DFT results

In$_3$NAsSb (space group Cm, No. 8) (Cm ordered phase, 67% dissimilar pairs) was studied in LDA (remark: doubtful: it includes the strain energy of another functional's geometry), where its ΔE$_f$ equals -0.02 eV per atom. NbSe (space group C2/m, No. 12) was studied in r2SCAN+rVV10, where its ΔE$_f$ equals -0.86 eV per atom. Within r2SCAN, SrZn$_2$P$_2$ (space group P$\bar{3}$m1, No. 164) is found to have a ΔE$_f$ of -0.84 eV per atom. CeNi (space group Cmcm, No. 63) was studied in r2SCAN, where its ΔE$_f$ equals -0.26 eV per atom. Experiment gives CeNi (Cmcm) a formation enthalpy of -60.6 kJ/mol (powder, high-temperature direct synthesis calorimetry). Au$_2$Rh$_2$Ge$_2$Se$_5$S$_3$ (space group Cm, No. 8) was studied in HSE06, where its ΔE$_f$ equals -0.39 eV per atom. Y2PdPt9 (space group P4/mmm) was studied in r2SCAN, where its ΔE$_f$ equals -0.69 eV per atom. ScHfTaO$_6$ (space group P4$_2$nm, No. 102) was studied in LDA (remark: doubtful: it includes the strain energy of another functional's geometry), where its ΔE$_f$ equals -3.68 eV per atom. Hf$_2$TiVN$_2$ (space group Pm, No. 6) was studied in rMS-RPBEl (remark: doubtful: it includes the strain energy of another functional's geometry), where its ΔE$_f$ equals -1.05 eV per atom. YZr$_5$In$_6$ (space group Immm, No. 71) was studied in SevenNet-l3i5 (machine-learned potential), where its ΔE$_f$ equals -0.35 eV per atom. CuAgSc2S4 (space group I-4) (1 + 1 superlattice) was studied in rSCAN (remark: doubtful: it includes the strain energy of another functional's geometry), where its ΔE$_f$ equals -1.34 eV per atom. Lu2AsO2 (space group I4/mmm) was studied in SOGGA, where its ΔE$_f$ equals -2.64 eV per atom. Within LDA, CsIF$_2$ (space group P6$_3$/mmc, No. 194) is found to have a ΔE$_f$ of -2.17 eV per atom. Sc$_3$VRu$_4$ (space group P4/mmm, No. 123) was studied in r2SCAN, where its ΔE$_f$ equals -0.55 eV per atom. Within r2SCAN+U, Ba3U2NpO9 (space group P-3m1) is found to have a ΔE$_f$ of -3.39 eV per atom. Mg$_2$HgZnTe$_2$Se$_2$ (space group Pmm2, No. 25) was studied in r2SCAN, where its ΔE$_f$ equals -0.83 eV per atom. MgZn5 (space group P-6m2) was studied in HSE06, where its ΔE$_f$ equals 0.02 eV per atom. Bi$_6$Hf$_9$Te$_{16}$ (space group P3, No. 143) was studied in r2SCAN+rVV10, where its ΔE$_f$ equals -0.72 eV per atom. scheelite CaWO$_4$ was studied in SCAN+rVV10, where its ΔE$_f$ equals -2.92 eV per atom. When it is measured, the formation enthalpy is -392.5 kcal/mol (298 K). Within r2SCAN, BaAuSF (space group Cmme) is found to have a ΔE$_f$ of -2.28 eV per atom. LiCoPd$_2$ (space group P$\bar{6}$m2, No. 187) was studied in r2SCAN, where its ΔE$_f$ equals -0.11 eV per atom. Sr$_2$RhRuO$_6$ (space group R$\bar{3}$, No. 148) was studied in r2SCAN, where its ΔE$_f$ equals -1.98 eV per atom. K2ScCrSe4 (space group P2/m) was studied in r2SCAN+rVV10, where its ΔE$_f$ equals -1.49 eV per atom. Within r2SCAN+rVV10, Cs$_2$Ag$_2$VTe$_4$ (space group C222, No. 21) is found to have a ΔE$_f$ of -0.69 eV per atom. PtCu$_3$ (space group Pm$\bar{3}$m, No. 221) was studied in vdW-DF2 (remark: doubtful: it includes the strain energy of another functional's geometry), where its ΔE$_f$ equals -0.03 eV per atom. Experimentally, it has a formation enthalpy of -43.19 kJ/mol, or -0.1119 eV/atom (powder, direct synthesis calorimetry). MgCr2O4 (space group Fd-3m) was studied in BLYP, where its ΔE$_f$ equals -2.41 eV per atom. Experimentally, it has a formation enthalpy of -418.54 kcal/mol, or -2.5928 eV/atom (298 K). Within r2SCAN+rVV10, Zr2SnO5 (space group Cmcm) is found to have a ΔE$_f$ of -2.97 eV per atom. Within r2SCAN, LaNi$_3$Ir$_2$ (space group Cmmm, No. 65) is found to have a ΔE$_f$ of -0.39 eV per atom. Within r2SCAN+rVV10, C$_{18}$H$_{18}$SiSn (space group P$\bar{1}$, No. 2) is found to have a ΔE$_f$ of 0.06 eV per atom. Within r2SCAN+U, Na$_3$Y$_2$MoO$_6$ (space group C2/m, No. 12) is found to have a ΔE$_f$ of -2.72 eV per atom. Hf$_4$Zr$_3$In (space group Immm, No. 71) was studied in r2SCAN, where its ΔE$_f$ equals -0.10 eV per atom. Within r2SCAN, MnRhSb6 (space group C2/m) is found to have a ΔE$_f$ of -0.24 eV per atom. Ni5AlAs (space group P4/mmm) was studied in SevenNet-l3i5 (machine-learned potential), where its ΔE$_f$ equals -0.37 eV per atom.